In3Al3P2Sb4 (P3m1), 0.5 GPa by PBEsol → mean atomic volume 28.5 Å³ per atom
L11 PtCu (R-3m) by PBEsol → mean atomic volume 13.4 Å³ per atom
matlockite-type BaIF (P4/nmm) by optB86b-vdW → mean atomic volume 28.4 Å³ per atom; vs expt.: volume 28.74 Å³/atom (diffraction)
rocksalt TiC by LDA → mean atomic volume 9.7 Å³ per atom; vs expt.: volume 10.13 Å³/atom (diffraction)